3R-TaSe2 by HSEsol -> calculated E_g 0.00 eV [experimental value: band gap 0 eV (a metal, no gap)]
MnTe2O5 (Pbcn) by DFT-HSE06 -> calculated E_g 3.01 eV
Pd2ScO4 (I41/a) by DFT-HSE06 -> calculated E_g 0.00 eV
Nb3Cr2Mo3 (Immm) by DFT-HSE06 -> calculated E_g 0.00 eV
Li3AcP2 (P-3m1) by DFT-HSE06 -> calculated E_g 1.26 eV
Mo4ReS9Te (Cm), -0.8% isotropic strain within the (001) plane by HSE06+D3(BJ) -> calculated E_g 0.00 eV
Nb14VRu (P4/mmm) by DFT-r2SCAN -> calculated E_g 0.00 eV
InP3O9 (Cc) by DFT-HSE06 -> calculated E_g 6.62 eV [experimental value: InP3O9 (phase not stated): band gap 5.6 eV]
CaCdZn2S4 (Amm2), -0.75% [100] uniaxial strain by DFT-HSE06 -> calculated E_g 2.77 eV
Y5TaN6 (C2/m) by DFT-HSE06 -> calculated E_g 0.00 eV
NaBaP3O9 (P212121), r²SCAN-relaxed geometry by DD-RSH-CAM with spin-orbit coupling -> calculated E_g 10.43 eV
IrSiGe (Pmn21) by DFT-HSE06 -> calculated E_g 0.00 eV
ScBiO3 (Cc), +3% isotropic strain within the (100) plane by optB88-vdW -> calculated E_g 2.89 eV
Ti2ON (P4/mmm) by DFT-r2SCAN -> calculated E_g 0.00 eV
Ba3Lu2O5Se (P4/mmm) by DFT-HSE06 -> calculated E_g 3.66 eV
Mg7S5Se2 (R-3m), -2.4% isotropic strain within the (0001) plane by DFT-PBEsol -> calculated E_g 1.76 eV
K5CuP2 (R-3m) by DFT-HSE06 -> calculated E_g 1.79 eV
V6SnP (Pm-3) by DFT-r2SCAN -> calculated E_g 0.00 eV
Ta2NbN3 (P-62m) by DFT-HSE06 -> calculated E_g 0.00 eV
PdC4N2H6Br2 (P21/c) by DFT-HSE06 -> calculated E_g 3.62 eV
ordered K0.5Na0.5CaBr3 (R3), in the unit cell of KNaSr2Br6 by DFT-HSE06 -> calculated E_g 5.48 eV
reedmergnerite (NaSi3BO8) by B3LYP -> calculated E_g 7.29 eV
Ba2VO4 (P21/c) by r2SCAN+U -> calculated E_g 1.14 eV
NaLiSe (Pnma) by DFT-HSE06 -> calculated E_g 3.55 eV
Ra2Cu(OH)6 (P21/c) by DFT-HSE06 -> calculated E_g 4.16 eV
Pt2GaB2 (Pmmn) by DFT-r2SCAN -> calculated E_g 0.00 eV
AgCdAlF6 (P-31c) by DFT-HSE06 -> calculated E_g 4.07 eV
HfPbGe2O8 (Cmm2) by r2SCAN+rVV10 -> calculated E_g 1.40 eV
H8P2ClF (F-43m) by DSH -> calculated E_g 7.90 eV
TbHoSi2O7 (C2) by DFT-HSE06 (remark: 4f levels left out) -> calculated E_g 6.52 eV
NiIn2Te4 (P1) by r2SCAN+rVV10 -> calculated E_g 0.00 eV
LuTaSe4 (P2/c) by mBJ -> calculated E_g 1.03 eV